1. tetragonal Ge3 Nb1 Ru4 in I4/mmm: GAM density of states within about 0.2 eV of the Fermi energy 0.838 states/eV per atom
2. tetragonal Ge1 Ni5 Se2 in I4/mmm: HSE06 maximum absolute site-projected moment within Ni spheres 0.57 Bohr magnetons
3. tetragonal Cu1 Pt1 Rh2 in I-4m2: r²SCAN free-carrier plasma energy without interband screening 4.93 eV, minimum unscreened ħω_p over polarizations 3.31 eV, localized surface plasmon resonance quality factor −ε_1/ε_2 at 633 nm 0.80, opaque-surface solar absorptance α_sol 24 %, visible light transmittance of a 10 nm film 12 %, hyperbolic bandwidth 0.00 eV
4. hexagonal K3 O7 Sc1 Si2 in P63/mmc: r²SCAN V/N 14.4 Å3/atom [experiment: volume = 14.28 Å³/atom (diffraction)]
5. tetragonal La2 Pd4 Sb3 Ti1 in P-4m2: r²SCAN maximum ρλ over the transport axes 111 ×10⁻¹⁶ Ω m², transport spin polarisation -12 %
6. Ca2FeH6 in Fm-3m: r2SCAN+rVV10 bulk modulus B 66 GPa
7. monoclinic Mg1 P6 Zr5 in C2/m: r²SCAN C46 34.1 GPa
8. cubic Nb3 O12 Sr4 V1 in Im-3m: r2SCAN+U (remark: metallic, and in good metals electrons carry most of the heat) Pugh's ratio B/G 1.77, longitudinal sound velocity 7.29 km/s, sound velocity v_T (shear mode) 4.14 km/s, average speed of sound 4.60 km/s, θ_Debye 584 K, glass limit of κ_lat 1.6 W/mK
9. monoclinic Hf2 O1 Ti1 in Cc: optB86b-vdW density of states within about 0.2 eV of the Fermi energy 0.429 states/eV per atom
10. orthorhombic Li2 S3 Si1 in Cmc21: DD-r2SCANH calculated band gap 5.05 eV
11. trigonal C4 Nb2 V1 W1 in P3m1: PET-OMat-S (machine-learned potential) V/N 10.8 Å3/atom
12. Co3Ni in P63/mmc, (30-31) surface: r²SCAN work function Φ 4.75 eV
13. La6GaTe5 in C2/m: r2SCAN+rVV10 V/N 33.5 Å3/atom
14. Mg2Ir3Zn3 in Amm2, (010) surface, 17.8 Å film: HSE06 (remark: doubtful: it includes the strain energy of another functional's geometry) surface energy σ 1.54 J/m²
15. F as an interstitial at the interface of In0.5Al0.5As on In0.5Ga0.5As(001), 1.44×10¹⁴ per cm²: HSE06 interfacial segregation energy relative to bulk In0.5Ga0.5As -0.74 eV, interfacial segregation energy relative to bulk In0.5Al0.5As -0.05 eV, site-energy difference ΔE (In0.5Al0.5As interior − In0.5Ga0.5As interior) -0.68 eV
16. monoclinic Ir1 Na4 O6 Sb1 in C2: r²SCAN electric field gradient V_zz at Sb 5.62 ×10²¹ V/m², quadrupole asymmetry parameter for antimony 0.29, magnitude of e²qQ/h at the Sb site 73.8 MHz, highest Sb NQR frequency 21.8 MHz